Computed values

Calculations on At1 Br1 Mg1 [No. 12] with r2SCAN shifted to the HSE06 gap + SOC yield a refractive index at long wavelengths of 2.08, an electronic permittivity of 4.34, a refractive index at 589 nm of 2.17, a birefringence at long wavelengths of 0.058, a birefringence at 589 nm of 0.080 and a Abbe number of 15. With r2SCAN+rVV10, we obtain for copper disulphide [No. 12] (metal: Na, role: cathode) a mean voltage with Na down to 1.5 V of 1.90 V, a capacity for Na down to 1.5 V of 577 mAh/g and a change of volume with Na down to 1.5 V of 135 %. With the study of doping limits (r2SCAN+rVV10, against HSE06's band edges), we obtain for Al1 Cu1 Ge1 Te4 [No. 82] a n-type doping limit below the conduction-band bottom of 0.10 eV, a p-type doping limit above the valence-band top of 0.19 eV and a lower doping limit of 0.10 eV. Calculations on a Mg-on-Al substitution (MgAl) in Al1 O6 Sb1 Sn1 [No. 163] with r2SCAN with HSE06 band edges (remark: further charges may be stable) yield an emission width at 300 K (electron capture at charge 0) of 0.65 eV. With r2SCAN+rVV10, we obtain for K1 Mg1 Te3 Y1 [No. 63] a field gradient Vzz (Mg) of -0.78 ×10²¹ V/m², a field gradient's asymmetry (Mg) of 0.38, a quadrupole coupling size (Mg) of 3.77 MHz and a highest NQR line (Mg) of 1.10 MHz. With r2SCAN, we obtain for hexagonal tantalum heminitride [No. 162] (at 300 K) a median free path (heat carriers) of 86 nm, a median speed (heat carriers) of 1.6 km/s and a median lifetime (heat carriers) of 57 ps. Calculations on Se1 Te5 Y4 [No. 12] with HSE06 yield a computed least direct gap of 0.32 eV and a computed band gap with spin-orbit coupling of 0.00 eV. With r2SCAN+U shifted to the HSE06 gap, we obtain for Ca1 Cr2 O6 [No. 12] an onset of direct absorption at 1 per μm of 2.80 eV, a computed onset above band gap of 0.24 eV, an onset of direct absorption at 10 per μm of 2.98 eV, a direct absorption at 589 nm of 0.00 per μm and an efficiency of an ideal solar cell 0.5 μm thick by direct absorption of 6.0 %. Experimentally, BN (h-BN, P63/mmc) at ambient pressure has a thermal conductivity of 602 W/(m K) (in the basal plane, 298 K, trilayer, uncertainty 247). Experimentally, BN (hexagonal, P63/mmc) at ambient pressure has a thermal conductivity of 0.19 W/(cm K) (ceramic, 323 K, hot-pressed, parallel to pressing direction). With rev-vdW-DF2, we obtain for h-BN [P63/mmc] (at 2 GPa) a lowest optical phonon at the zone centre (negative if imaginary) of 60.32 cm⁻¹, a mean lattice thermal conductivity at 300 K of 259.6 W/(m K), a lattice thermal conductivity across the c axis at 300 K of 383.7 W/(m K) and a mean lattice thermal conductivity at 300 K with a single isotope of each element of 318.3 W/(m K). With HSE06, we obtain for the (11-20) surface of CaHSBr [P63mc] (6.5 Å film) a computed band gap of 4.83 eV. With r2SCAN+D3(BJ), we obtain for K2 S4 Sn1 Sr1 [No. 121] (-3% biaxial strain in the (001) plane) a lowest optical phonon at the zone centre (negative if imaginary) of 77.00 cm⁻¹, a mean electronic relative permittivity of 4.487, a long-wavelength refractive index (mean over directions) of 2.118 and a birefringence (extraordinary less ordinary index) of 0.070. With HSE06 + SOC, we obtain for holes in HP-potassium triborate [No. 15] (remark: The holes are so heavy that they may hop rather than move in bands, which the calculation assumes) a Seebeck coefficient at 600 K (doping 1e+18 per cm³) of 755 μV/K, a Seebeck coefficient at 600 K (doping 1e+19 per cm³) of 557 μV/K, a Seebeck coefficient at 600 K (doping 1e+20 per cm³) of 358 μV/K and a Seebeck coefficient at 600 K (doping 1e+21 per cm³) of 158 μV/K. Calculations on Au1 Rh7 [No. 225] with PBEsol yield a computed band gap of 0.00 eV. With r2SCAN, we obtain for Ag3 Al1 Sr1 [No. 63] a resistivity times mean free path along worst axis of 29.5 ×10⁻¹⁶ Ω m². With r2SCAN, we obtain for Au1 La6 Sn2 [No. 189] an electrons per atom (filled shells, La 5d) of 2.2, a band centre from the Fermi level (filled shells, La 5d) of -1.32 eV, an electrons per atom (filled shells, La 4f) of 0.1, a band centre from the Fermi level (filled shells, La 4f) of -1.02 eV, an electrons per atom (filled shells, Au 5d) of 9.4 and a band centre from the Fermi level (filled shells, Au 5d) of -4.89 eV. With PBEsol, we obtain for Ga1 Ir1 Sc1 (001) [No. 62] (3.7 Å film) a work function of 3.93 eV. With HSE06, we obtain for Lu1 Mo1 Na2 O8 P1 [No. 73] a computed least direct gap of 5.73 eV and a computed band gap with spin-orbit coupling of 5.65 eV. When ZrAl3 (I4/mmm) is measured, the Debye temperature is 577 K (single crystal, 295 K, from elastic constants, ultrasonic velocities). Calculations on L12 zirconium trialuminide [No. 221] with SevenNet-l3i5 (machine-learned potential) yield a longitudinal speed of sound in a polycrystal of 5.786 km/s, a transverse speed of sound in a polycrystal of 2.565 km/s and an elastic Debye temperature of 333.1 K. Calculations on a-Ge6Sb23Se48.3Te22.7 with a learned potential yield a density of 5.121 g/cm³ and a number density of 31.000 atoms/nm³. With r2SCAN with HSE06 band edges, we obtain for a La-on-Ca substitution (LaCa) in calcium metagermanate garnet (site 8e at 0 0.25 0.37) a unpaired electrons (charge +1) of 0.00, a unpaired electrons (charge 0) of 1 and a unpaired electrons (charge -1) of 0.00. Calculations on Hf2 S6 Zr1 [No. 12] (at 300 K) with r2SCAN+rVV10 yield a median speed (heat carriers along the worst direction) of 1.6 km/s and a median lifetime (heat carriers along the worst direction) of 51 ps. Calculations on BaLaAl2Ge2 [P-3m1] with r2SCAN yield a resistivity times mean free path along worst axis of 42.7 ×10⁻¹⁶ Ω m². Calculations on Br1 Ir1 S2 [No. 166] with r2SCAN yield an electron density of states mass of 2.1 m_e, an effective density of conduction states at 300 K of 7.4e+19 per cm³, a distance to the next conduction band of 2.16 eV, a hole mass of 0.86 m_e, a hole density of states mass of 3.3 m_e and an effective density of valence states at 300 K of 1.5e+20 per cm³. Calculations on a random solid solution of Zr0.5Ti0.5Si [No. 62] with r2SCAN yield a volume of 16.3 Å³/atom. Calculations on Sn(100) deposited on NbTe2(20-1) with r2SCAN+rVV10 yield a work of separation of 0.586 J/m², a shortest distance across of 3.28 Å and a contact potential of -0.933 eV. Calculations on Li5In4 [P-3m1] with r2SCAN yield a mean Bader charge (Li) of 0.86 e and a mean Bader charge (In) of -1.07 e. Calculations on RuGa2 [Fddd] with vdW-DF3-opt2 yield a computed least direct gap of 0.82 eV. Calculations on Bi2 N1 P1 Sr6 [No. 14] with r2SCAN+rVV10 yield a formation energy of -1.13 eV/atom. In the lab, CaS (Fm-3m) shows a static permittivity of 9.3. With r2SCAN, we obtain for rock-salt calcium monosulfide a mean static permittivity of 11.0, a mean polar phonon of 43 meV and a mean phonon of 25 meV. Calculations on CsAuCl4 [C2/c] with r2SCAN + SOC yield a undoped conductivity over relaxation time (second, 900 K) of 4.9e-05 ×10¹⁸ per Ω m s and a undoped conductivity over relaxation time (third, 900 K) of 1.8e-05 ×10¹⁸ per Ω m s. Calculations on the ScNiSi/Si(111) metal-semiconductor junction with r2SCAN yield an interface energy of 0.64 J/m². With PBEsol, we obtain for Cu1 Hf1 In1 [No. 189] (+1.5% biaxial strain in the (0001) plane) a volume of 17.8 Å³/atom.